Simulation summary

r2SCAN run on Zr9Pt11 in No. 87 finished: volume = 18.5 Å³ per atom [experiment: volume = 18.26 Å³/atom (diffraction)]
r2SCAN+U run on O3-lithium iron(III) oxide finished: density = 4.30 g/cm³, energy above competing phases = 27 meV/atom [experiment: LiFeO2 (cubic, Fm-3m): density = 4.368 g/cm³ (single crystal)]